DFT results

[DFT-PBEsol] NbWC2 in No. 187: volume per atom = 10.8 Å^3/atom
[MS2] ordered Si0.125Ge0.875 in No. 146 (remark: doubtful: it includes the strain energy of another functional's geometry): alloy formation energy referenced to the Ia-3 phases of silicon and germanium = 14.55 meV atom⁻¹
[DFT-r2SCAN] ScNi5 in P6/mmm: volumetric mass density = 7.50 g cm⁻³, ΔE vs. competing phases = 9 meV atom⁻¹, atomisation energy per atom = 4.81 eV per atom, density of states at the Fermi energy = 0.71 per eV per atom
[r2SCAN+rVV10] cesium tetraiodoaluminate (CsAlI4) in No. 82: volumetric mass density = 4.26 g cm⁻³, ΔE vs. competing phases = -87 meV atom⁻¹, atomisation energy per atom = 2.90 eV per atom
[DFT-PBEsol] ordered LaAs0.25P0.75 in No. 221: total magnetic moment per atom = 0.00 Bohr magnetons per atom
[DFT-HSE06] Mg2Zn3SeS4 in No. 119: formation energy = -1.16 eV per atom
[DFT-PBE] Ca5TlGe2 in No. 140: volume per atom = 29.6 Å^3/atom
[DFT-r2SCAN] Li2Cd2In in No. 166: total magnetic moment per atom = 0.00 Bohr magnetons per atom
[r2SCAN+rVV10] Na5(CN2)2(N3) in No. 139: volumetric mass density = 2.19 g cm⁻³, ΔE vs. competing phases = -3 meV atom⁻¹, atomisation energy per atom = 4.39 eV per atom
[non-SCC DFTB (tight binding)] BN in F-43m, -2% biaxial strain in the (111) plane: directionally averaged hole effective mass (harmonic mean) = 0.602 m₀, ΔE vs. the undeformed cell = 12.50 meV atom⁻¹, average in-plane stress (σxx + σyy)/2 (tensile > 0) = -16.72 GPa
[DFT-r2SCAN] Fe2UO6 in No. 14: formation energy = -2.33 eV per atom
[r2SCAN+rVV10] Pb2Os(CN)6 in No. 147 (remark: without LO-TO splitting): top zone-centre optical mode = 2181 cm⁻¹
[DFT-PBEsol] ordered GeS0.5Se0.5 in No. 166: volume per atom = 20.2 Å^3/atom
[r2SCAN+rVV10] LiBe2O2 in R-3m: volumetric mass density = 2.35 g cm⁻³, atomisation energy per atom = 5.16 eV per atom, density of states at the Fermi energy = 0.093 per eV per atom
[DFT-r2SCAN] silver hexacyanoiridate (Ag3Ir(CN)6) in No. 12: volume per atom = 17.6 Å^3/atom
[DFT-HSE06] MgGe(BO3)2 in No. 148: total magnetic moment per atom = 0.00 Bohr magnetons per atom
[PBEsol+DMFT at 600 K, paramagnetic] Mn3O5 in No. 10, double counting: following, kelvin: 600: paramagnetic DFT+DMFT gap = 1.3 eV, maximum single-axis long-lived local moment of the paramagnetic phase from DMFT = 3.9 μB, largest instantaneous local magnetic moment along one axis from DMFT = 3.94 μB
[DFT-HSE06] monoclinic lanthanum cobalt manganite: calculated minimum vertical gap between the valence and conduction bands = 3.28 eV, volumetric mass density = 6.89 g cm⁻³
[RPBE] zinc-blende ZnO, +3% biaxial strain in the (111) plane: ΔE vs. the undeformed cell = 15.07 meV atom⁻¹, average in-plane stress (σxx + σyy)/2 (tensile > 0) = 6.259 GPa
[MACE-MPA-0+D3(BJ) (machine-learned potential)] ZrAsBr in P3m1, sheet, 3 layers: energy of cleavage = 0.56 J m-2
[DFT-PBEsol] t-zirconia (remark: doubtful): frequency of the lowest Γ-point optical mode (negative values denote imaginary frequencies) = 117.4 cm⁻¹
[r2SCAN+rVV10] Cs2Mn7As4Te2 in No. 42 (remark: the magnetic order is undecided): total magnetic moment per atom = 0.33 Bohr magnetons per atom
[DFT-r2SCAN] LiMgAg3Al in No. 139: volumetric mass density = 6.45 g cm⁻³, atomisation energy per atom = 2.80 eV per atom, density of states at the Fermi energy = 0.27 per eV per atom
[DFT-PBE] NaO in Immm, -3.6% biaxial strain in the (010) plane, other dimensions held: directionally averaged hole effective mass (harmonic mean) = 2.710 m₀, ΔE vs. the undeformed cell = 14.33 meV atom⁻¹, average in-plane stress (σxx + σyy)/2 (tensile > 0) = -4.707 GPa
[DFT-PBE] LiScI4 in No. 5: volumetric mass density = 2.27 g cm⁻³, ΔE vs. competing phases = 74 meV atom⁻¹, atomisation energy per atom = 3.02 eV per atom
[Boltzmann equation in PET-MAD, on a structure that the potential relaxed and DFT didn't] LaAlTeO6 in No. 149, temperature: 300: average κL at 300 K (MLIP, BTE) = 8.43 W/(m K), maximum directional lattice thermal conductivity κ_lat at T = 300 K (BTE with MLIP force constants) = 8.66 W/(m K), lattice thermal conductivity along the least conductive direction at 300 K (BTE, machine-learned potential) = 7.98 W/(m K), κL,max/κL,min at 300 K (MLIP, BTE) = 1.09, isotopically pure mean κL at 300 K (MLIP, BTE) = 8.47 W/(m K), avg. phonon linewidth/frequency (300 K, BTE, ML potential) = 1.1 %
[DFT-r2SCAN] Cu in Fm-3m: volume per atom = 11.4 Å^3/atom [measured: volume 11.50 Å³/atom (diffraction)]
[DFT-r2SCAN] B2 IrAl in Pm-3m: intrinsic resistivity at 300 K = 3.3 μΩ cm
[Boltzmann equation in PET-MAD, on a structure that the potential relaxed and DFT didn't] barium orthotitanate (Ba2TiO4) in No. 12, temperature: 300: average κL at 300 K (MLIP, BTE) = 1.45 W/(m K), maximum directional lattice thermal conductivity κ_lat at T = 300 K (BTE with MLIP force constants) = 1.73 W/(m K), lattice thermal conductivity along the least conductive direction at 300 K (BTE, machine-learned potential) = 1.25 W/(m K), κL,max/κL,min at 300 K (MLIP, BTE) = 1.39, isotopically pure mean κL at 300 K (MLIP, BTE) = 1.45 W/(m K), avg. phonon linewidth/frequency (300 K, BTE, ML potential) = 6.1 %
[r2SCAN+rVV10] potassium hexafluorozirconate (K2ZrF6) in No. 189: volumetric mass density = 3.87 g cm⁻³, ΔE vs. competing phases = 35 meV atom⁻¹, atomisation energy per atom = 5.17 eV per atom [measured: K2ZrF6 (monoclinic, C2/c): density 3.48 g/cm³ (293 K)]
[DFT-r2SCAN] ScCu2Si2 in No. 139: volumetric mass density = 5.23 g cm⁻³, density of states at the Fermi energy = 0.20 per eV per atom
[DFT-r2SCAN] SrGa in No. 221: quasi-static Q_LSPR (−ε1/ε2) at 555 nm = 0.35, reflectivity R(λ = 555 nm) = 53 %, visible light transmittance of a film 10 nm thick = 34 %, variation of reflectance R with polarisation at 555 nm = 0 points